First-principles data

Task: estimate the PET-OMat-S (machine-learned potential) result for Hf3Zr3PdSb2 in P-62m.
Answer: elastic stiffness constant C44 65.76 GPa, Voigt-Reuss-Hill Poisson ratio ν_VRH 0.317, aggregate compressional wave velocity VP 4.317 km s⁻¹, polycrystalline transverse sound velocity 2.233 km s⁻¹ and Debye temperature from elastic wave velocities 267.0 K

Q: What does DFT (r2SCAN) give for La3FeAg in #12?
A: The incompressibility is 34 GPa.

Task: estimate the DFT (r2SCAN) result for YPdAgIn in F-43m.
Answer: number of electrons in occupied 5s states per In atom 1.2, band center ε_5s − EF of occupied In states -5.99 eV, number of electrons in occupied 5p states per In atom 2.5 and band center ε_5p − EF of occupied In states -2.48 eV

Task: estimate the DFT (r2SCAN) result for Ca3MgZn in #63.
Answer: real part of the dielectric function at 633 nm -9.1 and imaginary permittivity ε″ at 633 nm 4.9

Task: estimate the DFT (r2SCAN) result for LaPtZnGe2 in #129.
Answer: dNN(Pt–Ge) 2.49 Å, dNN(Zn–Ge) 2.62 Å and dNN(La–Ge) 3.32 Å

Q: What does DFT (r2SCAN) give for Zr4Bi3 in #220?
A: The enthalpy of formation is -0.42 eV atom⁻¹.

As measured, Cs3Bi2Br9 (P-3m1) has a density of 4.65 g/cm³ and a bulk modulus of 12.3 GPa (powder).
Q: What does r2SCAN+rVV10 give for Cs3Bi2Br9 perovskite?
A: The shear modulus is 8.2 GPa, the modulus of elasticity is 21.0 GPa, the negative ratio of transverse to axial strain is 0.28, the density is 4.82 g/cm3, the bulk modulus B is 15.8 GPa and the elastic anisotropy (universal index) is 0.00.

Task: estimate the DFT (r2SCAN) result for HgV2O6 in Pbca.
Answer: dNN(V–O) 1.60 Å and dNN(Hg–O) 2.06 Å

Q: What does r2SCAN+rVV10 give for hexagonal ZnO (10-10)/β-BaO2H2 (001)?
A: The ideal work of separation is 1.26 J/m2, the shortest nearest-neighbor distance across the interface is 1.81 Å and the potential step due to the interface dipole is 1.79 eV.

Q: What does r2SCAN+rVV10 give for ordered SrSe0.8S0.2 in #139?
A: The shear modulus is 31.8 GPa, the modulus of elasticity is 78.1 GPa, the negative ratio of transverse to axial strain is 0.23, the density is 4.38 g/cm3, the bulk modulus B is 48.0 GPa and the elastic anisotropy (universal index) is 0.67.

Task: estimate the r2SCAN with HSE06 band edges result for Sb on Sn's site in SnTa2O6 in C2/c (in the growth that favours it most) (remark: further charges may be stable).
Answer: E_form at the VBM (q = +1) -1.48 eV

Task: estimate the DFT (PBEsol) result for W2NiSi in #123.
Answer: average DOS within approximately ±0.2 eV of the Fermi level 0.639 states/eV per atom and average electron speed at the Fermi level 4.408 10⁵ m/s